Calculated properties

cubic diamond (carbon), (001)-plane biaxial strain: -1.6%; PBEsol; density: 3.647 g/cm³; mean distance to the nearest neighbour: 1.526 Å; shortest distance from C to its first shell of neighbours: 1.526 Å; longest distance from C to its first shell of neighbours: 1.526 Å; strain normal to the (001) plane: 0.429 %; vs experiment: unstrained C (diamond, Fd-3m): density = 3.515 g/cm³ (293 K)
lithium hexafluoroferrate (Li3FeF6) (R3); PBE+U; formation energy: -2.97 eV per atom
antifluorite sodium telluride, +1.6% uniaxial deformation along [110]; PBE; calculated smallest direct gap: 1.819 eV
Rb3(N3)F2 (C2/m); r2SCAN; density: 3.16 g/cm³; energy above competing phases: 25 meV/atom; cohesive energy: 3.80 eV/atom
Sr2Au6Zn3 (R-3c); r2SCAN; volume: 20.5 Å³ per atom
cubic boron arsenide (F-43m), (111)-plane biaxial strain: -1.2%; GW (G₀W₀@PBEsol); calculated smallest direct gap: 3.907 eV; vs experiment: unstrained BAs (F-43m): smallest direct gap = 4.12 eV (298 K, ellipsometry)
elpasolite Cs2KAlF6 (Fm-3m); r2SCAN; magnetic moment: 0.00 μB per atom
MgPdAs (P63/mmc); r2SCAN; formation energy: -0.48 eV per atom
ordered ZnTe0.25Se0.75 (P-43m); PBEsol; formation energy: -0.58 eV per atom
EuZrNbB6 (P6mm); r2SCAN; shear modulus: 201.8 GPa; Young's modulus: 458 GPa
MgZrNi2Bi2 (I-42d), temperature: 300; a constant relaxation time in r2SCAN with spin-orbit coupling; Seebeck coefficient without doping at 300 K: 129 μV/K
LiMg2In2 (C2/m); r2SCAN; width of the hyperbolic range of photon energy: 0.00 eV; chroma C*: 5; lightness L*: 89; redness a*: -2; yellowness b*: -4; least plasma energy over polarisations: 5.86 eV
CaAgP3O9 (P-1); r2SCAN; density: 3.59 g/cm³; energy above competing phases: -7 meV/atom; cohesive energy: 5.27 eV/atom
InAl2As3 (I-4m2); r2SCAN+D3(BJ); hole mass (harmonic mean over directions): 0.209 m_e
δ-molybdenum mononitride (P63mc); r2SCAN; bulk modulus: 345 GPa; vs experiment: bulk modulus = 345 GPa (powder, synchrotron X-ray diffraction in a diamond anvil cell)
TlTaN2 (R-3m); HSE06+D3; calculated band gap: 0.54 eV
P- and S-doped ZnTe (N_P = 10^17.5 cm⁻³, N_S = 10^17.5 cm⁻³, T_growth = 1000 °C, anion share = 0.2); VASP (PBEsol); log10 of the holes per cm³: 18.46; acceptor level: 0.0447 eV; log10 of the compensating charge per cm³: 14.44; supersaturation: -0.825 eV
rhombohedral Sb (R-3m), at 0.5 GPa; r2SCAN (remark: doubtful); density of states within about 0.2 eV of the Fermi level: 0.072 states/eV per atom
LiAu3 (I4/mmm); r2SCAN; magnetic moment: 0.00 μB per atom
Ba2Cd2I (P63/mmc); r2SCAN+rVV10; volume: 39.1 Å³ per atom
CaMgF4 (Cmmm); PBE; longest distance from Ca to its first shell of neighbours: 2.286 Å
Ba2La2Mn4O11 (I4/mmm); r2SCAN+U; density: 6.38 g/cm³; energy above competing phases: 12 meV/atom
LiBaBi (P63/mmc); HSE06; calculated least direct gap: 1.15 eV
Ti2O3F2·4H2O (C2/m); r2SCAN+rVV10; density: 2.41 g/cm³; cohesive energy: 4.57 eV/atom
Lu2ScIn (P4/mmm); r2SCAN; calculated band gap: 0.00 eV
beta-silicon nitride, (10-10)-plane biaxial strain: -2.4%; PBEsol; lowest optical phonon at the zone centre (negative if imaginary): 167.8 cm⁻¹; mean electronic relative permittivity: 4.290; vs experiment: unstrained Si3N4 (P63/m): electronic permittivity = 4
Y3ScZn4 (Im-3m); r2SCAN; density: 5.49 g/cm³; cohesive energy: 3.15 eV/atom; states at Fermi level: 0.977 per eV per atom
TiPdGe (Pnma); r2SCAN; formation energy: -0.73 eV per atom
NbZn2Ga (P42/mmc); r2SCAN; formation energy: -0.32 eV per atom
CdSnP2S6(0001) (P-31c); HSE06, with the vacuum from r2SCAN; surface ionisation energy by HSE06: 6.09 eV; surface electron affinity by HSE06: 3.63 eV
gamma-TiAl (P4/mmm), +3% biaxial strain in the (001) plane, other dimensions held; optB88-vdW; density of states within about 0.2 eV of the Fermi level: 0.945 states/eV per atom; mean Fermi velocity: 3.524 10⁵ m/s; Drude plasma energy (mean over directions): 4.563 eV; Drude plasma energy (in the basal plane): 4.764 eV; Drude plasma energy (along c): 4.132 eV; resistivity times mean free path, ρλ (mean over directions): 9.442 10⁻¹⁶ Ω m²
LuNi4P2 (P42/mnm); r2SCAN; magnetic moment: 0.00 μB per atom